DFT results

Q: What does r²SCAN give for Sc3Zr4Ti (Pmm2)?
A: The scandium 3d density of states at the Fermi energy per eV per scandium atom is 0.78, the zirconium 4d density of states at the Fermi energy per eV per zirconium atom is 1.00 and the titanium 3d density of states at the Fermi energy per eV per titanium atom is 0.88.

Q: What does mBEEF give for Ta substituting for Nb in NbRuCu (I4mm) (1 in 9)?
A: The density of states within about 0.4 eV of the Fermi energy is 0.589 states/eV per atom.

Task: estimate the a learned potential result for a-Si0.75Ta0.16La0.09O2.04.
Answer: dens. 3.341 g/cc, number density of atoms 64.221 atoms/nm³ and mean cationic coordination number 4.386

Task: estimate the r2SCAN+rVV10 result for YbSc2Bi (Cmcm).
Answer: principal component of the electric field gradient at the bismuth site 4.09 ×10²¹ V/m², asymmetry parameter of the electric field gradient at Bi 0.07, magnitude of C_Q(Bi) 41.7 MHz and Bi NQR frequency ν_NQR (highest line) 6.95 MHz

Q: What does r²SCAN give for tetragonal scheelite BiVO4 (I4_1/a) (remark: without LO-TO splitting)?
A: The highest-frequency Γ mode without LO–TO splitting is 825 1/cm.
In the lab, BiVO4 (C2/c) shows a highest zone-centre phonon of 831 cm⁻¹ (295 K, Raman scattering).

Q: What does r2SCAN+rVV10 give for RbTl2U3S8 (R3m)?
A: The total magnetic moment per atom is 0.36 Bohr magnetons per atom.

Task: estimate the r²SCAN result for Y4SnSeS2 (P2/m).
Answer: unscreened free-electron (Drude) plasma energy 3.45 eV, lowest principal unscreened plasma frequency 3.21 eV, lowest plasmon frequency 16.55 eV, solar absorptivity of the opaque material 55 %, daylight transmission at 10 nm thickness 46 % and width of the photon-energy range with hyperbolic dispersion 0.00 eV

Task: estimate the r²SCAN result for CaY2SnN (P4/mmm).
Answer: ⟨q_Bader⟩(Ca) 1.31 e, ⟨q_Bader⟩(Y) 1.56 e, ⟨q_Bader⟩(Sn) -2.39 e and ⟨q_Bader⟩(N) -2.05 e